r²SCAN run on Lu0.9Bi0.1VO4 (space group #88), random-alloy phase finished: volume per atom = 11.4 Å³ per atom
optB86b-vdW run on hcp Dy (space group P63/mmc) finished: elastic stiffness c33 = 89.0 GPa, elastic stiffness c44 = 24.4 GPa, elastic stiffness c66 = 25.7 GPa [experiment: C33 = 78.71 GPa (α, hcp, single crystal, 298 K, adiabatic), C44 = 24.3 GPa (hcp, single crystal, 298 K), C66 = 26.4 GPa (hexagonal, single crystal, 4.2 K)]
r²SCAN+rVV10 with HSE06 band edges run on SrMg2Sb2(0001) with a Nb3Sn(111) overlayer (remark: this method failed a lab check: a barrier's change between two metals on one substrate) finished: E_c − E_F at the interface = 0.51 eV, E_F − E_v at the interface = 0.79 eV
DD-RSH-CAM run on ordered BeSiAs1.5P0.5 (space group #5), Nb_Si finished: ε(1+/0) − E_v = 0.35 eV, E_c − ε(1+/0) = 1.30 eV, ε(0/1-) − E_v = 1.17 eV, E_c − ε(0/1-) = 0.48 eV
r²SCAN+rVV10 run on BaMg2As2 (space group #62) finished: ΔE_hull = 34 meV per atom, crystal binding energy relative to isolated atoms = 3.52 eV per atom, density = 4.30 g/cm^3
r²SCAN run on Hf6Ge (space group Cm) finished: volume per atom = 21.1 Å³ per atom
r²SCAN run on V2Mn4Al3 (space group #139) finished: volume per atom = 13.8 Å³ per atom
r²SCAN+rVV10 shifted to the HSE06 gap run on K2Sc2ZrS6 (space group #12) finished: RI (λ = 589 nm, ⊥ ab plane) = 2.30, refractive index n along [100] at λ = 589 nm = 2.62, b-axis refractive index at 589 nm = 2.62
r²SCAN+rVV10 and r²SCAN run on AgMgGaTe3 (space group #8) (remark: signs depend on the cell's orientation) finished: piezoelectric constant e11 = 0.10 C/m², piezoelectric constant e12 = -0.06 C/m², piezoelectric constant e13 = -0.02 C/m², piezoelectric constant e15 = 0.01 C/m², piezoelectric constant e24 = -0.03 C/m², piezoelectric constant e26 = -0.04 C/m²
r²SCAN run on Sc2AgSn (space group #123) finished: bare Drude plasma energy = 3.48 eV, minimum unscreened ħω_p over polarizations = 3.29 eV, lowest plasmon excitation energy = 13.13 eV, solar absorptance of an opaque sample = 50 %, luminous transmittance of a 10 nm thick film = 36 %, bandwidth of hyperbolic dispersion = 0.00 eV
HSE run on ZnSnP14 (space group #62) finished: calculated bandgap energy = 1.90 eV [experiment: band gap = 1.6 eV]
r²SCAN with HSE06 band edges run on Pd2Si on an InAlP2(110) substrate (remark: this method failed a lab check: a barrier's change between two contacts on one III–V crystal; this method failed a lab check: a barrier's change between two nitrides or other such compounds on Si or Ge) finished: E_c − E_F at the interface = 1.15 eV
HSE run on Ca3GaO (space group #221), (001)-plane biaxial strain: +1.6% finished: calculated bandgap energy = 0.00 eV
r²SCAN+U run on Co2PaO6 (space group #162) finished: average Bader charge of Co = 1.62 e, average Bader charge of Pa = 3.07 e, average Bader charge of O = -1.05 e
r²SCAN run on EuScAs (space group #139) finished: Sc quadrupolar coupling magnitude = 6.22 MHz, frequency of the uppermost Sc NQR line = 1.21 MHz, V_zz(As) = -0.64 ×10²¹ V/m², quadrupole asymmetry parameter for arsenic = 0.00, As quadrupolar coupling magnitude = 4.79 MHz, frequency of the uppermost As NQR line = 2.40 MHz
r²SCAN run on Na2YScS4 (space group R-3m) finished: density = 2.99 g/cm^3, ΔE vs. competing phases = 14 meV per atom, crystal binding energy relative to isolated atoms = 4.83 eV per atom